First-principles data

## CaZn$_2$As$_2$ [P$\bar{3}$m1], under 4 GPa
PBEsol results
cell volume per atom: 19.3 A^3/atom
experimental value: CaZn2As2 (P-3m1) at ambient pressure: volume 21.03 Å³/atom (diffraction)

## EuB$_2$OF$_6$ [P1]
r²SCAN+rVV10 results
cell volume per atom: 10.9 A^3/atom